Simulation summary

compound	space group	case	observed	theory	result
F4 H1 K1 O1 Te1	P2<sub>1</sub>	-	-	r2SCAN	bulk modulus B<sub>0</sub> 20 GPa
Ba1 Np1 Rb1 S4	I4mm	-	-	r²SCAN+rVV10	formation energy relative to the convex hull 84 meV per atom; atomization energy per atom 4.69 eV/atom; density ρ 4.59 g/cc; ΔH<sub>f</sub> (incl. SOC) -1.796 eV/atom
NaGaGe<sub>2</sub>O<sub>6</sub> clinopyroxene	-	-	-	r2SCAN	wavenumber ν̃ of the most intense IR line 705 cm⁻¹; intensity of the strongest infrared line 1003 km/mol; total integrated IR intensity 5962 km/mol; highest longitudinal-optic (LO) polar mode frequency 951 cm⁻¹
B4 Mn3 Mo3	Amm2	j: 0.95, double counting: fixed, bands: r2scan, kelvin: 600	-	r²SCAN+DMFT at 600 K with J = 0.95 eV and a fixed double counting, paramagnetic	DMFT gap in the paramagnetic phase 0.0 eV; largest dynamically screened local magnetic moment along a single axis in the paramagnetic phase (DMFT) 2.23 Bohr magnetons; largest single-axis instantaneous local moment from dynamical mean-field theory 2.80 Bohr magnetons
O26 Sn3 Th10	P2/c	-	-	HSE06	calculated minimum direct band gap 3.75 eV; density ρ 9.45 g/cc; formation energy with respect to competing phases 20 meV per atom
Al1 Ba1 Sr2	P4mm	lattice parameters set to Sr<sub>2</sub>CaAl values	-	HSE06	lowest ω<sub>opt</sub>(Γ) (< 0 if imaginary) 56.45 cm⁻¹
Al1 Cr2 O7 Sr2 Y1	Ima2	-	-	r²SCAN+SOC	orbital magnetic moment of chromium with spins along the a axis -0.025 Bohr magnetons
PF<sub>3</sub> (phosphorus trifluoride)	Ama2	-	-	QSGW	calculated minimum direct energy gap 11.57 eV
Ga<sub>2</sub>Se<sub>3</sub> (gallium(III) selenide)	I4<sub>1</sub>md	biaxially strained by +2.4% in the (001) plane	unstrained Ga2Se3 (Cc): volume = 24.56 Å³/atom (diffraction)	r2SCAN	atomic volume 29 Å³/atom
In2 Pt9 Ta1	P4/mmm	-	-	r2SCAN	formation energy -0.6 eV/atom
As1 B1 Ga1 Sb1	I2<sub>1</sub>2<sub>1</sub>2<sub>1</sub>	-	-	r2SCAN	formation energy 0.0 eV/atom
Ag1 F6 Mn1	I4/mmm	-	-	r²SCAN+U	formation energy relative to the convex hull 58 meV per atom; density ρ 3.62 g/cc